DFT results

| formula | space group | case | method | remark | result | measured |
|---|---|---|---|---|---|---|
| FK | No. 225 | - | DFT (PBEsol) | - | length of lattice vector a 5.310 angstrom; calculated density 2.578 g/cm3; average nearest-neighbor distance 2.655 angstrom; average distance d_avg from F to the 6 nearest atoms 2.655 angstrom | a = 5.35 Å (rock-salt, 298 K), density = 2.524 g/cm³ (halite type, X-ray density) |
| H4Si | No. 217 | - | r2SCAN+D4 | - | atomic volume 14 Å^3/atom | - |
| Pt6SnZn | No. 225 | - | optB88-vdW | doubtful: it includes the strain energy of another functional's geometry | ΔE_f -0.3 eV per atom | - |
| CsFeNaO3 | No. 15 | - | r2SCAN+U | - | calculated direct band gap 0.94 eV | - |
| antiperovskite Mn4N | - | double counting: fixed, kelvin: 600 | PBEsol+DMFT at 600 K with a fixed double counting, paramagnetic | - | paramagnetic DMFT band gap 0.0 eV; maximum single-axis long-lived local moment of the paramagnetic phase from DMFT 3.8 μB; largest instantaneous local magnetic moment along one axis from DMFT 3.94 μB | - |
| NiCuAl | I4mm | - | DFT (PBEsol) | - | lowest zone-center optical phonon frequency (negative if imaginary) 205.8 cm-1 | - |
| GaReTi2 | No. 225 | - | r2SCAN meta-GGA | - | line resistivity at 8 nm linewidth and 300 K (square cross-section, r2SCAN) 75.0 μΩ-cm | - |
| F3La | No. 139 | - | HSE06 hybrid DFT | - | calculated direct band gap 8.06 eV | F3La (P-3c1): optical gap = 10.1 eV (295 K, synchrotron VUV absorption edge) |
| As2Ba2CuLi | No. 187 | - | r2SCAN+rVV10 | - | ΔE_f -1.0 eV per atom | - |
| O3-type CoNaO2 | - | - | DFT (PBE) | - | m_h* (harmonic average over directions) 3.764 m₀ | - |
| ClI3Zr2 | No. 8 | - | r2SCAN meta-GGA | - | calculated density 5.16 g/cm3; energy relative to competing phases 36 meV per atom; crystal binding energy relative to isolated atoms 3.98 eV per atom | - |
| BaN4V2 | No. 82 | - | r2SCAN meta-GGA | - | magnetic moment 0.0 μ_B/atom | - |
| AuIn2 | Fm-3m | - | DFT (PBEsol) | - | calculated density 10.13 g/cm3; total DOS at the Fermi energy 0.34 per eV per atom | density = 10.3 g/cm³ |
| H5Ni2Pt | No. 119 | - | r2SCAN meta-GGA | - | ΔE_f 0.1 eV per atom | - |
| Ba2MnS3 | Pnma | - | HSE06 hybrid DFT | - | calculated direct band gap 2.78 eV | - |
| CdHgS2 | No. 156 | +1% uniaxial strain along [0001] | HSE06@PBE | - | calculated E_g 1.1 eV | - |
| KLaNbO5Tl | No. 129 | - | r2SCAN meta-GGA | - | calculated density 5.91 g/cm3; crystal binding energy relative to isolated atoms 5.72 eV per atom | - |
| C | No. 227 | -1.6% biaxial strain in the (001) plane | DFT (PBEsol) | - | atomic volume 5 Å^3/atom | unstrained C (Fd-3m): volume = 5.67 Å³/atom (diffraction) |
| BBaCLaO6 | No. 11 | - | r2SCAN meta-GGA | - | calculated direct band gap 4.96 eV | - |
| K6PdTe2 | P-62m | - | derived from perturbation theory for the dielectric response (r2SCAN) | - | maximum refractive index n over all polarization directions 2.15; mean Born effective charge Z* of palladium -1.46 e | - |
| Sb4SeTe5 | P2/m | sheet, 1 layer | PET-OMat-S+D3(BJ) (machine-learned potential) | - | cleavage energy E_cl 0.4 J/m^2 | - |
| K3LiO2 | No. 72 | - | HSE06 hybrid DFT | - | magnetic moment 0.0 μ_B/atom | - |
| InAlN2 | P3m1 | - | PBEsol on HSE06 bands with spin–orbit coupling | - | electron mobility (directional average, 300 K) 902.9 cm2/V·s; basal-plane electron mobility at 300 K 864.4 cm2/V·s; c-axis electron mobility μ_n (300 K) 980.1 cm2/V·s; mean electron mobility in the plane of strain at 300 K 864.4 cm2/V·s; out-of-plane electron mobility at 300 K under in-plane strain 980.1 cm2/V·s; direction-averaged hole drift mobility at 300 K 34.85 cm2/V·s | - |
| Cd2SSe | No. 156 | - | HSE06@PBE | - | calculated E_g 1.6 eV | - |
| Al2GaInSb4 | No. 1 | P1 order with 50% unlike pairs | r2SCAN meta-GGA | - | energy relative to the Cm ordering with 46% unlike pairs 0.757 meV per atom | - |
| Ba2I2Se | No. 62 | - | r2SCAN meta-GGA | - | magnetic moment 0.0 μ_B/atom | - |
| BaCsSe4V | No. 11 | - | DFT (PBE) | - | calculated density 4.22 g/cm3; crystal binding energy relative to isolated atoms 3.93 eV per atom | - |
| Au3RbS2 | No. 164 | - | evGW0 from PBE | - | evGW0 direct band gap 3.25 eV | - |
| PSYZn | No. 186 | temperature: 300 | Boltzmann equation in PET-MAD, on a structure that the potential relaxed and DFT didn't | - | relative coherence contribution to the lattice thermal conductivity at 300 K (BTE, machine-learned potential) 1 %; 4-phonon scattering normalised by total scattering for heat-transporting modes at 300 K (phonon Boltzmann equation, MLFF) 6 %; mean free path above which phonons carry half of the heat at 300 K (Boltzmann transport, machine-learned potential) 73.0 nm | - |
| AlGaLi2Si2 | No. 115 | - | HSE06 hybrid DFT | - | ε_∞ 14.79; frequency of the lowest-lying optic mode at the zone centre 144 cm-1; frequency of the highest optical mode at the Γ point (LO–TO splitting included) 419 cm-1 | - |
| CHfN2Zr2 (10-10) | No. 164 | 8.4 Å film | DFT (PBE) | - | density of states N(E) averaged over approximately E_F ± 0.2 eV 0.343 states/eV per atom | - |
| TaWNi2B2 | P21/m | - | r2SCAN meta-GGA | - | calculated density 13.26 g/cm3; energy relative to competing phases 14 meV per atom; crystal binding energy relative to isolated atoms 6.79 eV per atom; total DOS at the Fermi energy 0.50 per eV per atom | - |